According to PBEsol, ScRhAu2 (I-4m2) (remark: without LO-TO splitting) has a highest-frequency Γ mode without LO–TO splitting of 219 1/cm.
According to PBEsol, Ca2SnO4 (Pbam) (ε_biax = +3% in the (001) plane) (remark: without LO-TO splitting) has a highest-frequency Γ mode without LO–TO splitting of 570 1/cm.
At the HSE12 level, L21 ZrPd2In (remark: without LO-TO splitting) shows a highest-frequency Γ mode without LO–TO splitting of 169 1/cm.
In experiments on KTaO3 (Pm-3m), the highest zone-centre phonon is 543 cm⁻¹ (powder, 300 K, infrared reflectivity). At the PBEsol level, cubic KTaO3 (remark: without LO-TO splitting) shows a highest-frequency Γ mode without LO–TO splitting of 536 1/cm.
At the PET-OMAD-S (machine-learned potential) level, Ag5Sn (C2) (remark: without LO-TO splitting) shows a highest-frequency Γ mode without LO–TO splitting of 160 1/cm.
At the CHGNet 0.3.0 (machine-learned potential) level, K2CoF2Br2 (C2/m) (remark: without LO-TO splitting) shows a highest-frequency Γ mode without LO–TO splitting of 357 1/cm.
According to PBEsol, ilmenite-type ZnSnO3 (ε_biax = -3% in the (0001) plane) (remark: without LO-TO splitting) has a highest-frequency Γ mode without LO–TO splitting of 641 1/cm.
According to PET-MAD-S 1.6 (machine-learned potential), chalcopyrite AgGaTe2 (remark: without LO-TO splitting) has a highest-frequency Γ mode without LO–TO splitting of 194 1/cm.